WZr3S4Se2Te2 (P3m1) / PET-OMat-S (machine-learned potential) (remark: doubtful: it includes the strain energy of another functional's geometry) / formation energy: -0.9 eV per atom
La2ZnCoO6 (R-3) / r2SCAN+U shifted to the HSE06 gap / refractive index at 589 nm (across c): 2.87 / refractive index at 589 nm (along c): 2.81
vanadium (Pm-3n) / PBEsol / bulk modulus: 197 GPa [measured: V (Im-3m): bulk modulus 158 GPa]
MoPdPt (Pnma) / r²SCAN / wavelength (dip in reflectance): 710 nm / reflectance (dip in reflectance): 60 %
Sc3Ru2Tl (P4/mmm), on the lattice of Sc3Ru2Al / PBEsol (remark: without LO-TO splitting) / highest zone-center phonon frequency: 338 cm⁻¹
NiGa2 (I4/mmm) / r²SCAN / electrons per atom (filled shells, Ni 3d): 8.9 / band centre from the Fermi level (filled shells, Ni 3d): -2.30 eV / electrons per atom (filled shells, Ga 4s): 1.1 / band centre from the Fermi level (filled shells, Ga 4s): -6.79 eV / electrons per atom (filled shells, Ga 4p): 2.1 / band centre from the Fermi level (filled shells, Ga 4p): -3.88 eV
MgMn4O8 (P-1) / r2SCAN+U / elastic constant (C44): 89.7 GPa / elastic constant (C55): 46.5 GPa / elastic constant (C66): 53.5 GPa / elastic constant (C14): -5.1 GPa / elastic constant (C15): -4.0 GPa / elastic constant (C16): 6.1 GPa
RhGa6 (C2/c) / r²SCAN / bulk modulus: 91 GPa
Tl2PbHgCl4 (C2/m) / r2SCAN+rVV10 / electrons per atom (filled shells, Hg 5d): 10 / band centre from the valence band top (filled shells, Hg 5d): -5.32 eV / electrons per atom (filled shells, Cl 3p): 5.5 / band centre from the valence band top (filled shells, Cl 3p): -2.71 eV
Pd3Pb (Pm-3m) / r²SCAN / calculated band gap: 0.0 eV
Rb2AgCmBr6 (Fm-3m) / r2SCAN+rVV10 / nearest neighbours (Ag–Br): 2.79 Å / nearest neighbours (Cm–Br): 2.82 Å / nearest neighbours (Rb–Br): 3.96 Å
Cu2BeSiTe4 (I-42m), conduction-band electrons / r2SCAN + SOC (remark: The undoped crystal's own electrons and holes change the coefficient by 10 μV/K or more up to 10¹⁸ per cm³ at 300 K, up to 10¹⁹ at 600 K and up to 10²⁰ at 900 K, and the second set's often at heavier doping and lower temperature too. Those values hang on the gap, and on giving electrons and holes the same relaxation time. r2SCAN usually makes a gap too narrow. HSE06 gives these bands a gap of 0.64 eV) / Seebeck coefficient at 600 K (doping 1e+18 per cm³): -78 μV/K / Seebeck coefficient at 600 K (doping 1e+19 per cm³): -226 μV/K / Seebeck coefficient at 600 K (doping 1e+20 per cm³): -139 μV/K / Seebeck coefficient at 600 K (doping 1e+21 per cm³): -89 μV/K
SrTb2O4 (Pnma) / HSE06 (remark: 4f levels left out) / calculated least direct gap: 5.16 eV
Ca3HfZr2N6 (C2/m), at 300 K / r²SCAN / lattice thermal conductivity: 8.3 W/(m K) / isotopically pure lattice thermal conductivity: 8.4 W/(m K) / lattice thermal conductivity in 100 nm grains: 5.7 W/(m K) / lattice thermal diffusivity: 3.3 mm²/s / isochoric heat capacity: 2.50 MJ/(m³ K) / heat capacity weighted anharmonic linewidth percent of frequency: 2.3
Rb2PbCe2S6 (C2/m) / r2SCAN+rVV10 shifted to the HSE06 gap / refractive index at 589 nm (perpendicular to the ab plane): 2.31 / refractive index at 589 nm (along a): 2.93 / refractive index at 589 nm (along b): 2.96
Fr2NaGdI6 (Fm-3m) / r2SCAN + SOC / orbital moments (spins along a, Gd): 0.023 μB
ordered TiSi1.25Ge0.75 (Cm) / r²SCAN / density of states within about 0.4 eV of the Fermi level: 0.285 states/eV per atom
zinc bromide (I41/acd) / r²SCAN / volume: 31 Å³ per atom [measured: volume 29.42 Å³/atom (diffraction)]
Mo3NH3 (0001) surface (R-3m), another cut / r2SCAN+rVV10 (remark: perhaps lowered by a distortion) / surface energy: 0.3 J/m²
K2Zr(BO3)2 (R-3m), N on the O site (N_O), in the growth that favours it most / r2SCAN with HSE06 band edges / formation energy with Fermi level at valence band top (charge 0): 2.08 eV / formation energy with Fermi level at valence band top (charge -1): 4.46 eV
TaRh2Ga (P4/mmm) / PET-MAD-S 1.6 (machine-learned potential) / lowest optical phonon at the zone centre (negative if imaginary): 105.5 cm⁻¹
LiThPdGe2 (I-4m2) / r²SCAN / colour CIELAB (L*): 74 / colour CIELAB (a*): 1 / colour CIELAB (b*): 0.00 / colour CIELAB (C*): 1
Sr3AlAs3 (Cmce), Li on the Sr site (Li_Sr), site 8f at 0 0.17 0.15, in the growth that favours it most / r2SCAN+rVV10 with HSE06 band edges (remark: further charges may be stable) / formation energy with Fermi level at valence band top (charge 0): 1.38 eV / formation energy with Fermi level at valence band top (charge -1): 1.67 eV
monoclinic tantalum diantimonide (10-1)/cubic rubidium sulfide (111) / r2SCAN+rVV10 / shortest distance across: 2.54 Å / interface dipole: 2.63 eV
Sr4FeMoO8 (C2/m) / r2SCAN+U / nearest neighbours (Mo–O): 1.88 Å / nearest neighbours (Fe–O): 1.98 Å / nearest neighbours (Sr–O): 2.42 Å
iron disilicide (Fm-3m) / LDA / lowest optical phonon at the zone centre (negative if imaginary): 321.7 cm⁻¹
Cr3Si-type Nb3Pt, Ge on the Nb site (Ge_Nb), 1 in 24 / r²SCAN / substitution energy: 0.0 eV
Be5Ti (P6/mmm) / HSE06 / density of states within about 0.2 eV of the Fermi level: 0.167 states/eV per atom
TaCoAu (I4mm) / r²SCAN / states at Fermi level with spin-orbit coupling: 0.19 per eV per atom
Mg2CrB6 (Pbam) / r²SCAN / field gradient Vzz (Cr): -2.43 ×10²¹ V/m² / field gradient's asymmetry (Cr): 0.52 / quadrupole coupling size (Cr): 8.82 MHz / highest NQR line (Cr): 4.61 MHz
In2SnSb (R3m) / MACE-MPA-0 (machine-learned potential) (remark: without LO-TO splitting) / highest zone-center phonon frequency: 109 cm⁻¹
zirconium monotelluride (P4/nmm), 2D form, 2 layers / r2SCAN+D3(BJ) / cleavage energy: 0.6 J/m²